Computed values

[GGA-PBEsol] In5Se8 in No. 119: electronic DOS in a window of about ±0.4 eV centered on the Fermi energy = 0.527 states/eV per atom
[r2SCAN+D3(BJ)] Ta3MoSe8 in No. 44, -0.5% strain applied along the [100] axis: electronic DOS in a window of about ±0.4 eV centered on the Fermi energy = 0.556 states/eV per atom, total energy per atom referenced to zero strain = 0.288 meV atom⁻¹, uniaxial stress σ (positive in tension) = -0.787 GPa
[r2SCAN-L] NbB2 in P63/mmc: electronic DOS in a window of about ±0.4 eV centered on the Fermi energy = 0.128 states/eV per atom
[optPBE-vdW] L10 CoPt: electronic DOS in a window of about ±0.4 eV centered on the Fermi energy = 1.188 states/eV per atom, spin polarization near the Fermi level = -52.61 %, maximum spin magnetic moment on a single atom = 1.802 μ_B; vs experiment: ordered moment 1.7 μB (for Co, on a powder)
[HSE06 hybrid DFT] Mg4Au2Zn in No. 166, tin dopant on a zinc site, site fraction 1/7: electronic DOS in a window of about ±0.4 eV centered on the Fermi energy = 0.267 states/eV per atom
[HSEsol] Sr2Ni2InSn5 in No. 38: electronic DOS in a window of about ±0.4 eV centered on the Fermi energy = 0.288 states/eV per atom
[BEEF-vdW] CaPdSi in No. 14: electronic DOS in a window of about ±0.4 eV centered on the Fermi energy = 0.392 states/eV per atom
[GGA-PBEsol] Hf4RhPd3 in No. 6: electronic DOS in a window of about ±0.4 eV centered on the Fermi energy = 0.764 states/eV per atom
[r2SCAN meta-GGA] Fe4RhNi3 in No. 51, neutral rhodium on the nickel site (site 3 of 3), 32 atoms/cell (remark: doubtful: the cells may differ in a second way, such as a distortion that only some of them made, so their differences needn't come from the stated change): electronic DOS in a window of about ±0.4 eV centered on the Fermi energy = 0.594 states/eV per atom, spin polarization near the Fermi level = -51.99 %, total magnetic moment per cell = 60.07 μ_B
[GGA-PBEsol] Mn3ZnC2 in No. 194, without spin polarization: electronic DOS in a window of about ±0.4 eV centered on the Fermi energy = 1.172 states/eV per atom, E − E_FM (FM-initialized reference) = 163.8 meV per Mn atom
[r2SCAN+rVV10] Ca2MgNi4Sb3 in No. 115: electronic DOS in a window of about ±0.4 eV centered on the Fermi energy = 0.530 states/eV per atom
[AM05] Hf3TiPd2 in P4mm: electronic DOS in a window of about ±0.4 eV centered on the Fermi energy = 0.728 states/eV per atom
[HSE06 hybrid DFT] La2Ir4AlSn3 in No. 115, germanium dopant on an aluminum site, site fraction 1/4: electronic DOS in a window of about ±0.4 eV centered on the Fermi energy = 0.485 states/eV per atom
[HISS] TiAl3Co4 in No. 229: electronic DOS in a window of about ±0.4 eV centered on the Fermi energy = 0.382 states/eV per atom, max. Γ phonon freq. (computed cell) = 406.2 cm^-1
[r2SCAN meta-GGA] La3Y3MgIn2Al3 in Imm2: electronic DOS in a window of about ±0.4 eV centered on the Fermi energy = 0.515 states/eV per atom, max. Γ phonon freq. (computed cell) = 224.5 cm^-1, mixing energy relative to LaYInAl and LaYMgAl in the F-43m structure = -5.397 meV atom⁻¹
[DFT-LDA] V5Ge in No. 65: electronic DOS in a window of about ±0.4 eV centered on the Fermi energy = 1.032 states/eV per atom
[GGA-PBEsol] HfNiGe2 in No. 11: electronic DOS in a window of about ±0.4 eV centered on the Fermi energy = 0.336 states/eV per atom
[DFT-LDA] TiRh2Co in No. 12: electronic DOS in a window of about ±0.4 eV centered on the Fermi energy = 1.115 states/eV per atom, maximum spin magnetic moment on a single atom = 0.000 μ_B
[HSE06 hybrid DFT] TiNb10 in No. 12, scandium dopant on a niobium site (site 1 of 5), site fraction 1/30: electronic DOS in a window of about ±0.4 eV centered on the Fermi energy = 1.160 states/eV per atom
[HISS] Au8Zn2Al in No. 12, (100) biaxial strain, ε = -3%: electronic DOS in a window of about ±0.4 eV centered on the Fermi energy = 0.218 states/eV per atom
[r2SCAN meta-GGA] WTiSn2Se8 in No. 12: electronic DOS in a window of about ±0.4 eV centered on the Fermi energy = 0.454 states/eV per atom
[OFR2] ordered MoAs0.75P0.25 in No. 6, neutral arsenic interstitial, 32 atoms/cell: electronic DOS in a window of about ±0.4 eV centered on the Fermi energy = 0.620 states/eV per atom
[mBEEF] 1T-lithium titanium disulfide: electronic DOS in a window of about ±0.4 eV centered on the Fermi energy = 0.504 states/eV per atom
[r2SCAN meta-GGA] La5AgPb3 in No. 193, barium dopant on a lanthanum site (14-fold site), site fraction 1/20: electronic DOS in a window of about ±0.4 eV centered on the Fermi energy = 0.873 states/eV per atom